At the r2SCAN+rVV10 level, 2H-SnS2 (P-3m1) (at 600 K) shows an a-axis lattice thermal conductivity of 7.6 W/mK, a κ_L,b of 7.6 W/mK and a phonon thermal conductivity parallel to c of 1.1 W/mK. At the r²SCAN level, Sn2Ga2Ca3SiO12 (I41/acd) (temp. 300 K) shows a κ_L of 6.1 W/mK, a phonon thermal conductivity of the isotopically pure crystal of 6.1 W/mK, a κ_lat (grain size 100 nm) of 3.8 W/mK, a lattice thermal diffusivity (D_lat) of 2.4 mm²/s, a volumetric heat capacity at constant volume of 2.53 MJ/(m³ K) and a heat-capacity-weighted anharmonic linewidth-to-frequency ratio in percent of 1.2. At the r²SCAN level, Ca2Mg2GeSi (P4mm) (at 600 K) shows an a-axis lattice thermal conductivity of 2.5 W/mK, a κ_L,b of 2.5 W/mK and a phonon thermal conductivity parallel to c of 1.8 W/mK. According to r²SCAN, gallium antimonate (I41md) (temp. 600 K) has a κ_L of 11 W/mK, a phonon thermal conductivity of the isotopically pure crystal of 11 W/mK, a κ_lat (grain size 100 nm) of 8.0 W/mK, a lattice thermal diffusivity (D_lat) of 3.2 mm²/s, a volumetric heat capacity at constant volume of 3.50 MJ/(m³ K) and a heat-capacity-weighted anharmonic linewidth-to-frequency ratio in percent of 2.5. According to r²SCAN, tri-α-PbO2-type zinc tantalate (temp. 600 K) has a κ_L of 2.0 W/mK, a phonon thermal conductivity of the isotopically pure crystal of 2.0 W/mK, a κ_lat (grain size 100 nm) of 1.8 W/mK, a lattice thermal diffusivity (D_lat) of 0.59 mm²/s, a volumetric heat capacity at constant volume of 3.38 MJ/(m³ K) and a heat-capacity-weighted anharmonic linewidth-to-frequency ratio in percent of 6.6. At the r²SCAN level, RhCa2SbO6 (P21/c) (temp. 300 K) shows a κ_L of 7.1 W/mK, a phonon thermal conductivity of the isotopically pure crystal of 7.1 W/mK, a κ_lat (grain size 100 nm) of 4.9 W/mK, a lattice thermal diffusivity (D_lat) of 2.6 mm²/s, a volumetric heat capacity at constant volume of 2.74 MJ/(m³ K) and a heat-capacity-weighted anharmonic linewidth-to-frequency ratio in percent of 1.8. At the r²SCAN level, lead tetraborate (Pmn21) (temp. 600 K) shows a κ_L of 5.0 W/mK, a phonon thermal conductivity of the isotopically pure crystal of 5.1 W/mK, a κ_lat (grain size 100 nm) of 4.4 W/mK, a lattice thermal diffusivity (D_lat) of 1.3 mm²/s, a volumetric heat capacity at constant volume of 3.89 MJ/(m³ K) and a heat-capacity-weighted anharmonic linewidth-to-frequency ratio in percent of 2.1. At the r2SCAN+rVV10 level, SnPtS4 (P2/m) (temp. 600 K) shows a κ_L of 12 W/mK, a phonon thermal conductivity of the isotopically pure crystal of 13 W/mK, a κ_lat (grain size 100 nm) of 7.6 W/mK, a lattice thermal diffusivity (D_lat) of 6.4 mm²/s, a volumetric heat capacity at constant volume of 1.92 MJ/(m³ K) and a heat-capacity-weighted anharmonic linewidth-to-frequency ratio in percent of 1.6. At the r²SCAN level, V2C (Pbcn) (at 600 K) (remark: metallic, and in good metals electrons carry most of the heat; by r2SCAN, their part is 15 W/(m K) at 300 K; the lattice part leaves out scattering by electrons, so may be too high) shows an a-axis lattice thermal conductivity of 23 W/mK, a κ_L,b of 20 W/mK and a phonon thermal conductivity parallel to c of 25 W/mK. According to r²SCAN, Pd2ZrMgSb2 (I-42d) (temp. 600 K) has an a-axis lattice thermal conductivity of 3.9 W/mK, a κ_L,b of 3.9 W/mK and a phonon thermal conductivity parallel to c of 3.9 W/mK. At the r²SCAN level, niobium gallium carbide MAX phase (P63/mmc) (temp. 600 K) (remark: metallic, and in good metals electrons carry most of the heat; by r2SCAN, their part is 31 W/(m K) at 300 K; the lattice part leaves out scattering by electrons, so may be too high) shows a κ_L of 7.7 W/mK, a phonon thermal conductivity of the isotopically pure crystal of 7.8 W/mK, a κ_lat (grain size 100 nm) of 5.3 W/mK, a lattice thermal diffusivity (D_lat) of 2.9 mm²/s, a volumetric heat capacity at constant volume of 2.71 MJ/(m³ K) and a heat-capacity-weighted anharmonic linewidth-to-frequency ratio in percent of 1.6. At the r2SCAN+rVV10 level, In2BaP2 (P63/mmc) (temp. 600 K) shows an a-axis lattice thermal conductivity of 3.9 W/mK, a κ_L,b of 3.9 W/mK and a phonon thermal conductivity parallel to c of 2.5 W/mK. According to r2SCAN+U, inverse spinel nickel gallium oxide (Imma) (temp. 300 K) has an a-axis lattice thermal conductivity of 36 W/mK, a κ_L,b of 35 W/mK and a phonon thermal conductivity parallel to c of 37 W/mK. In experiments on NiGa2O4 (alloy, Fd-3m), the thermal conductivity is 4 W/(m K) (film, 40 nm, 295 K, time-domain thermoreflectance) and the thermal conductivity is 9 W/(m K) (film, 50 nm, 295 K, time-domain thermoreflectance). At the r²SCAN level, Zn4MgO5 (P3m1) (temp. 300 K) shows an a-axis lattice thermal conductivity of 36 W/mK, a κ_L,b of 36 W/mK and a phonon thermal conductivity parallel to c of 19 W/mK. According to r2SCAN+rVV10, UCs2O2Se2 (C2/m) (temp. 300 K) has an a-axis lattice thermal conductivity of 1.3 W/mK, a κ_L,b of 2.2 W/mK and a phonon thermal conductivity parallel to c of 1.0 W/mK. According to r²SCAN, CuAu-ordered AlGaAs2 (P-4m2) (temp. 300 K) has an a-axis lattice thermal conductivity of 45 W/mK, a κ_L,b of 45 W/mK and a phonon thermal conductivity parallel to c of 39 W/mK. Experiment gives Al0.5Ga0.5As (alloy, F-43m) a thermal conductivity of 11 W/(m K) (alloy). At the r²SCAN level, AuBi2GdO6 (P2/m) (temp. 300 K) shows a κ_L of 5.3 W/mK, a phonon thermal conductivity of the isotopically pure crystal of 5.3 W/mK, a κ_lat (grain size 100 nm) of 3.6 W/mK, a lattice thermal diffusivity (D_lat) of 2.3 mm²/s, a volumetric heat capacity at constant volume of 2.29 MJ/(m³ K) and a heat-capacity-weighted anharmonic linewidth-to-frequency ratio in percent of 3.3. According to r2SCAN+U, NiZnMg14O16 (P4/mmm) (temp. 300 K) has a κ_L of 28 W/mK, a phonon thermal conductivity of the isotopically pure crystal of 29 W/mK, a κ_lat (grain size 100 nm) of 12 W/mK, a lattice thermal diffusivity (D_lat) of 8.3 mm²/s, a volumetric heat capacity at constant volume of 3.33 MJ/(m³ K) and a heat-capacity-weighted anharmonic linewidth-to-frequency ratio in percent of 0.91. According to r²SCAN, Zn2TiO4 (Fd-3m) (at 600 K) has a κ_L of 4.6 W/mK, a phonon thermal conductivity of the isotopically pure crystal of 4.6 W/mK, a κ_lat (grain size 100 nm) of 3.4 W/mK, a lattice thermal diffusivity (D_lat) of 1.3 mm²/s, a volumetric heat capacity at constant volume of 3.61 MJ/(m³ K) and a heat-capacity-weighted anharmonic linewidth-to-frequency ratio in percent of 7.5. At the r2SCAN+rVV10 level, Ba3Se2S (C2/c) (temp. 300 K) shows a κ_L of 4.8 W/mK, a phonon thermal conductivity of the isotopically pure crystal of 4.9 W/mK, a κ_lat (grain size 100 nm) of 3.0 W/mK, a lattice thermal diffusivity (D_lat) of 4.2 mm²/s, a volumetric heat capacity at constant volume of 1.16 MJ/(m³ K) and a heat-capacity-weighted anharmonic linewidth-to-frequency ratio in percent of 1.6. According to r²SCAN, Sr2BN2Cl (Pnma) (temp. 600 K) has an a-axis lattice thermal conductivity of 0.99 W/mK, a κ_L,b of 1.6 W/mK and a phonon thermal conductivity parallel to c of 0.88 W/mK. According to r²SCAN, La2O2Te (I4/mmm) (at 300 K) has an a-axis lattice thermal conductivity of 9.7 W/mK, a κ_L,b of 9.7 W/mK and a phonon thermal conductivity parallel to c of 4.0 W/mK. According to r2SCAN+U, Ba4FeTi2O10 (Cmce) (at 600 K) has an a-axis lattice thermal conductivity of 1.4 W/mK, a κ_L,b of 0.97 W/mK and a phonon thermal conductivity parallel to c of 1.4 W/mK. According to r2SCAN+rVV10, AlInBaTe4 (P4/nbm) (temp. 300 K) has a κ_L of 1.8 W/mK, a phonon thermal conductivity of the isotopically pure crystal of 1.8 W/mK, a κ_lat (grain size 100 nm) of 1.2 W/mK, a lattice thermal diffusivity (D_lat) of 1.7 mm²/s, a volumetric heat capacity at constant volume of 1.07 MJ/(m³ K) and a heat-capacity-weighted anharmonic linewidth-to-frequency ratio in percent of 1.4.